{"formula": "orthorhombic CsH2I", "sg": "#59", "xc": "r²SCAN+rVV10 shifted to the HSE06 gap", "refractive index at long wavelengths": 1.70, "electronic permittivity": 2.88, "refractive index at 589 nm": 1.73, "birefringence at long wavelengths": 0.048, "birefringence at 589 nm": 0.053, "Abbe number": 29}
{"formula": "tetragonal ZrNbIr6 intermetallic", "sg": "#123", "xc": "r2SCAN", "states at the Fermi level per eV per atom of its element (Zr 4d)": 0.15, "states at the Fermi level per eV per atom of its element (Nb 4d)": 0.22, "states at the Fermi level per eV per atom of its element (Ir 5d)": 0.45}
{"formula": "monoclinic YSc2Te4 (yttrium scandium telluride)", "sg": "#12", "xc": "PBEsol", "bulk modulus [GPa]": 46}
{"formula": "Sb2Se2S", "sg": "R3m", "xc": "r²SCAN+SOC", "remark": "The undoped crystal's own electrons and holes change the coefficient by 10 μV/K or more up to 10¹⁸ per cm³ at 600 K and up to 10¹⁹ at 900 K, and the second set's often at heavier doping and lower temperature too. Those values hang on the gap, and on giving electrons and holes the same relaxation time. r2SCAN usually makes a gap too narrow. HSE06 gives these bands a gap of 0.55 eV", "undoped conductivity over relaxation time (300 K) [×10¹⁸ per Ω m s]": 0.00050, "undoped conductivity over relaxation time (600 K) [×10¹⁸ per Ω m s]": 0.093, "undoped conductivity over relaxation time (900 K) [×10¹⁸ per Ω m s]": 0.72}
{"formula": "hexagonal Zr3V2Ga3 intermetallic", "sg": "#193", "xc": "r2SCAN", "shear modulus [GPa]": 70.6, "Young's modulus [GPa]": 176, "Poisson ratio": 0.24, "density [g/cm³]": 6.80, "hydrostatic bulk modulus [GPa]": 113, "universal anisotropy index": 0.20}
{"formula": "tetragonal CeIrSi3 (cerium iridium silicide)", "sg": "#107", "xc": "PBEsol", "density [g/cm³]": 8.081, "mean distance to the nearest neighbour [Å]": 2.492, "lattice constant a [Å]": 4.194, "lattice constant c [Å]": 9.732, "mean distance from the Ce site to its 17 nearest neighbours [Å]": 3.217, "experimental value": "a = 4.247, c = 9.701 Å (polycrystal, 295 K, powder X-ray diffraction)"}
{"formula": "orthorhombic In2BiSbS6", "sg": "#31", "case": "-0.75% (100) biaxial strain", "xc": "HSE06", "calculated smallest direct gap [eV]": 2.362, "energy relative to the unstrained cell [meV/atom]": 0.424, "mean in-plane stress, positive in tension [GPa]": -0.348}
{"formula": "monoclinic Ac(NO3)2Br", "sg": "#15", "xc": "r2SCAN", "field gradient Vzz (Ac) [×10²¹ V/m²]": 25.9, "field gradient's asymmetry (Ac)": 0.47, "field gradient Vzz (N) [×10²¹ V/m²]": -1.14, "field gradient's asymmetry (N)": 0.68, "quadrupole coupling size (N) [MHz]": 0.563, "highest NQR line (N) [MHz]": 0.518}
{"formula": "tetragonal Tb2MgGe2 (terbium magnesium germanide)", "sg": "#127", "case": "valence-band holes", "xc": "r²SCAN+SOC", "remark": "The undoped crystal's own electrons and holes change the coefficient by 10 μV/K or more up to 10²¹ per cm³ at 300 K, up to 10²¹ at 600 K and up to 10²¹ at 900 K, and the second set's often at heavier doping and lower temperature too. Those values hang on the overlap, and on giving electrons and holes the same relaxation time. r2SCAN can close a real gap. In the DFT code and without spin-orbit coupling, HSE06 gives these bands no gap", "Seebeck coefficient at 300 K (doping 1e+18 per cm³) [μV/K]": 3, "Seebeck coefficient at 300 K (doping 1e+19 per cm³) [μV/K]": 3, "Seebeck coefficient at 300 K (doping 1e+20 per cm³) [μV/K]": 3, "Seebeck coefficient at 300 K (doping 1e+21 per cm³) [μV/K]": 2}
{"formula": "orthorhombic Ir4CuNi3 intermetallic", "sg": "#38", "xc": "TM", "remark": "doubtful: it includes the strain energy of another functional's geometry", "energy relative to the Fmm2 order [meV/atom]": -1.134}
{"formula": "InGa2Sc3N6", "sg": "Amm2", "case": "+2% biaxial strain in the (001) plane, other dimensions held", "xc": "HSE06", "calculated smallest direct gap [eV]": 1.150}
{"formula": "tetragonal CaMnPdAs2 (calcium manganese palladium arsenide)", "sg": "#119", "xc": "r2SCAN", "field gradient Vzz (Ca) [×10²¹ V/m²]": -0.28, "field gradient's asymmetry (Ca)": 0.00, "quadrupole coupling size (Ca) [MHz]": 0.277, "highest NQR line (Ca) [MHz]": 0.059, "field gradient Vzz (Mn) [×10²¹ V/m²]": 0.61, "field gradient's asymmetry (Mn)": 0.00}
{"formula": "YAgSn", "sg": "P63mc", "case": "electrons", "xc": "r²SCAN+SOC", "remark": "The undoped crystal's own electrons and holes change the coefficient by 10 μV/K or more up to 10²¹ per cm³ at 300 K, up to 10²¹ at 600 K and up to 10²¹ at 900 K, and the second set's often at heavier doping and lower temperature too. Those values hang on the overlap, and on giving electrons and holes the same relaxation time. r2SCAN can close a real gap. HSE06 gives these bands no gap", "highest power factor over relaxation time (300 K) [×10¹⁰ W/(m K² s)]": 2.0, "highest power factor over relaxation time (600 K) [×10¹⁰ W/(m K² s)]": 7.4, "highest power factor over relaxation time (900 K) [×10¹⁰ W/(m K² s)]": 13}
{"formula": "triclinic TaNb3Mn8 intermetallic", "sg": "#1", "xc": "r2SCAN", "net spin moment (with spin-orbit coupling) [μB per formula unit]": 0.56}
{"formula": "orthorhombic ZnBeTe2 (zinc beryllium telluride)", "sg": "#31", "case": "hydrogen interstitial", "xc": "DD-RSH-CAM", "transition level above valence band (+1/-1) [eV]": 1.04, "transition level below conduction band (+1/-1) [eV]": 1.83}
{"formula": "a-Al0.76Hf0.13Zr0.11O0.861N0.506", "xc": "r2SCAN", "remark": "a learned potential made the glass", "static dielectric constant": 12.161}
{"formula": "alpha-MoO3", "sg": "Pnma", "case": "Cl on O's site, site 4c at 0.23 0.25 0.03", "xc": "HSE06", "remark": "further charges may be stable", "transition level above valence band (+1/0) [eV]": 2.39, "transition level below conduction band (+1/0) [eV]": 1.16}
{"formula": "orthorhombic FeOCl (ferric oxychloride)", "sg": "#59", "case": "at 300 kelvin", "xc": "r²SCAN+U+rVV10", "cubic forces at classical thermal displacements percent of harmonic": 16, "four phonon percent of heat carrying phonons scattering": 15, "tunnelling percent of conductivity": 1}
{"formula": "rhombohedral Hf2TaN2 (hafnium tantalum nitride)", "sg": "#166", "xc": "r2SCAN", "volume [Å³/atom]": 13.4}
{"formula": "monoclinic K2(BF4)F2", "sg": "#8", "xc": "r2SCAN", "mean Bader basin volume (K) [Å³]": 19.0, "mean Bader basin volume (B) [Å³]": 1.0, "mean Bader basin volume (F) [Å³]": 15.4}
{"formula": "Y2CuGa", "sg": "P4/mmm", "xc": "r2SCAN", "wavelength (dip in reflectance) [nm]": 420, "reflectance (dip in reflectance) [%]": 45}
{"formula": "tetragonal Ti2Ni2Pt2ZnAl", "sg": "#115", "xc": "r2SCAN", "bulk modulus [GPa]": 192}
{"formula": "monoclinic Na2Mn(CO3)(PO4)", "sg": "#11", "xc": "HSE06", "calculated band gap [eV]": 2.34}
{"formula": "largely disordered LaRe on an amorphous HfO2 substrate, with 7 interfacial O atoms per nm²", "xc": "r²SCAN with HSE06 band edges", "remark": "a learned potential made the glass; doubtful", "hole barrier [eV]": 4.609}